We ran r2SCAN on BaTm2O4 [Pnma] and found that its minimum thulium–oxygen bond distance d_min is 2.20 Å and its minimum barium–oxygen bond distance d_min is 2.69 Å.

When Fe4Ni5Pt4 [I4/m] is calculated with r2SCAN, the calculated E_gap is 0.00 eV.

When C4H11NO2Se [Pmn21] is calculated with rev-vdW-DF2, the average electron effective mass is 1.03 m₀.

We ran r2SCAN on Ca2AgSi [Fm-3m] and found that its avg. Im ε_inter for λ from 800 to 2500 nm is 17.

When PaPuZr2N4 [P2/m] is calculated with r2SCAN, the Pu-site μ_spin magnitude (incl. SOC) is 4.10 Bohr magnetons.

When BaMnSn [P4/nmm] is calculated with M06-SX, the largest single-site spin moment (m_max) is 4.444 Bohr magnetons.

We ran PBEsol on MgInAlSe4 [I-4] and found that its lowest optical-branch frequency at the BZ center (negative for an imaginary mode) is 67.59 cm⁻¹, its mean electronic dielectric constant ε_∞ is 6.238, its static refractive index n(0) averaged over directions is 2.498 and its double refraction (n_e − n_o) is 0.038.

When the In0.375Ga0.625As0.125Sb0.875/In0.375Al0.625As0.3125Sb0.6875 interface, strained to GaSb (001) is calculated with HSE06 + spin-orbit coupling, the conduction band lineup (In0.375Al0.625As0.3125Sb0.6875 measured from In0.375Ga0.625As0.125Sb0.875) is 0.495 eV, the valence band lineup (In0.375Ga0.625As0.125Sb0.875 measured from In0.375Al0.625As0.3125Sb0.6875) is 0.424 eV, the calculated E_g(In0.375Ga0.625As0.125Sb0.875) is 0.300 eV and the calculated E_g(In0.375Al0.625As0.3125Sb0.6875) is 1.22 eV.

When rhombohedral tetracesium lead hexabromide is calculated with vdW-DF-cx, the calculated minimum vertical gap between the valence and conduction bands is 3.84 eV. Experimentally, it has an optical gap of 3.9 eV (Pb2+ A-band transition energy).

When rhombohedral KPrTe2(10-14) grown on B1 MgO(100) is calculated with r2SCAN+rVV10, the work of separation (WoS) is 0.41 J/m^2, the shortest nearest-neighbour distance across the interface is 2.45 Å and the interfacial dipole is 0.73 eV.

We ran r2SCAN on Mg4AlSn [P4/mmm] and found that its ρλ product along the least favorable axis is 22.3 ×10⁻¹⁶ Ω m².

When Ba2Au3InSb4 [P-4m2] is calculated with r2SCAN+rVV10, the D(E_F) with spin-orbit interaction is 0.28 per eV per atom.

We ran r2SCAN on cuprite cuprous oxide (+1.5% biaxial strain in the (111) plane) (remark: without LO-TO splitting) and found that its maximum zone-center phonon frequency (no LO-TO splitting) is 652 cm⁻¹. Measurements on unstrained Cu2O (cuprite, Pn-3m) find a highest zone-centre phonon of 605 cm⁻¹ (single crystal, infrared reflectance with Kramers-Kronig transformation).

We ran r2SCAN+U on PbMnPuO5 [P-1] and found that its distance to the convex hull is 261 meV per atom and its crystal density is 7.74 g/cm3.

We ran r2SCAN+rVV10 on the (0001) surface of 3R-NbSe2 [R3m] (ending in Se over Nb) and found that its mean surface excess energy per unit area is 0.18 J/m^2, its cleavage energy E_cl is 23.0 meV/Å^2 and its tensile surface stress averaged over both faces and all in-plane directions is 0.0 N/m.

We ran r2SCAN on Sc6CoBi2 [P-62m] and found that its unscreened Drude plasma frequency ħω_p is 1.90 eV, its lowest of the three principal unscreened plasma energies is 1.45 eV, its lowest plasmon energy is 14.19 eV, its opaque-surface solar absorptance α_sol is 52 %, its daylight transmission at 10 nm thickness is 32 % and its hyperbolic bandwidth is 0.00 eV.

When NaGeSb [P63mc] (+1% biaxial strain in the (0001) plane) is calculated with HSE06, the calculated E_g (direct) is 0.726 eV, the energy relative to the unstrained structure is 1.494 meV per atom and the average in-plane normal stress (+ tensile, − compressive) is 0.831 GPa.

When TiMnTe4 [C2/m] (at 4 GPa) is calculated with r2SCAN+rVV10, the net magnetic moment μ is 0.57 μ_B/atom.

We ran r2SCAN on ZnBeSe2 [I-42d] and found that its zinc electric field gradient (V_zz) is 1.10 ×10²¹ V/m², its Zn-site field-gradient asymmetry parameter is 0.00, its Zn quadrupolar coupling constant C_Q (absolute value) is 3.26 MHz, its Zn NQR frequency ν_NQR (highest line) is 0.977 MHz, its beryllium electric field gradient (V_zz) is -0.032 ×10²¹ V/m² and its Be-site field-gradient asymmetry parameter is 0.00.

We ran r2SCAN shifted to the HSE06 gap on La2ScSbO7 [Imma] and found that its static index of refraction (electronic only) is 1.99, its optical permittivity ε_opt is 3.94, its refractive index at a wavelength of 589 nm is 2.02, its long-wavelength Δn is 0.014, its refractive-index anisotropy at 589 nm is 0.016 and its Abbe value is 39.

When Sr3Cu2As4 [C2/m] is calculated with r2SCAN, the ΔH_f is -0.89 eV atom⁻¹.

We ran r2SCAN on HfSnO4 [I41md] and found that its r2SCAN band gap without spin-orbit coupling is 3.02 eV.

We ran r2SCAN on RbBa2Bi2O7 [I4/mmm] and found that its rms group velocity of electrons at the Fermi energy is 5.88 10⁵ m/s, its plasma energy along the a direction is 2.88 eV, its plasma frequency along the b axis is 2.88 eV and its ω_p,c is 0.45 eV.

We ran r2SCAN on AmB4O8 [C2/c] and found that its opposite-spin valence band edge below the VBM is 0.35 eV and its opposite-spin conduction band edge above the CBM is 2.19 eV.